{"formula": "amorphous (HfO2)0.675(Ta2O5)0.325", "xc": "r2SCAN+rVV10", "remark": "a learned potential made the glass", "density ρ [g cm⁻³]": 8.66}
{"formula": "Bi4SnS7", "sg": "P-3m1", "xc": "HSE06 with spin–orbit coupling", "undoped electrical conductivity over relaxation time at 300 K [×10¹⁸ per Ω m s]": 0.00026, "undoped electrical conductivity over relaxation time at 600 K [×10¹⁸ per Ω m s]": 0.083, "undoped electrical conductivity over relaxation time at 900 K [×10¹⁸ per Ω m s]": 0.61}
{"formula": "Cs2LiRuBr6", "sg": "P-3m1", "xc": "r2SCAN+rVV10", "K/μ": 2.08, "speed of longitudinal sound waves [km/s]": 2.48, "transverse elastic wave velocity v_t [km/s]": 1.34, "average elastic wave velocity v_m [km/s]": 1.50, "Debye temperature [K]": 143, "lower limit of lattice thermal conductivity [W m⁻¹ K⁻¹]": 0.30}
{"formula": "NiMnTi2O6", "sg": "R3", "xc": "r2SCAN+U and HSE06", "ε_∞": 5.13, "ionic dielectric constant": 14.2, "n": 2.27, "birefringence δ": 0.162, "normal-incidence reflectance below the band gap": 0.150, "electronic polarizability α_e [Å³ per formula unit]": 14.5}
{"formula": "LaVO3", "sg": "Imma", "observed": "LaVO3 (Pnma): volume 12.11 Å³/atom (diffraction)", "xc": "r2SCAN+U", "volume per atom [Å3/atom]": 12}
{"formula": "PbS", "sg": "P21/m", "case": "at 1.5 GPa", "xc": "PBEsol", "wavenumber of the lowest-lying optical phonon at the Brillouin zone centre (negative if imaginary) [cm-1]": 37.44}
{"formula": "amorphous Ga26Sb20Te54 (at.%)", "xc": "r2SCAN+rVV10", "remark": "a learned potential made the glass", "phonon heat capacity C_v(100 K) in the harmonic approximation [J/(g K)]": 0.177, "phonon heat capacity C_v(150 K) in the harmonic approximation [J/(g K)]": 0.200, "phonon heat capacity C_v(200 K) in the harmonic approximation [J/(g K)]": 0.209, "phonon heat capacity C_v(250 K) in the harmonic approximation [J/(g K)]": 0.214, "phonon heat capacity C_v(300 K) in the harmonic approximation [J/(g K)]": 0.217, "phonon heat capacity C_v(400 K) in the harmonic approximation [J/(g K)]": 0.220}
{"formula": "ZnRuTeO6", "sg": "P42nm", "case": "at 300 K", "xc": "r2SCAN", "frequency at which the normalised accumulated lattice thermal conductivity reaches 50% [cm-1]": 80, "frequency at which the normalised accumulated lattice thermal conductivity reaches 90% [cm-1]": 197}